According to DFT-LDA, LaRu3B2 [P6/mmm] has an average volume per atom of 13.0 Å³ per atom. In the lab, LaRu3B2 (P6/mmm) shows a volume of 13.63 Å³/atom (diffraction). According to DFT (PBEsol), YAuO2 [P63/mmc] has an average volume per atom of 16.2 Å³ per atom.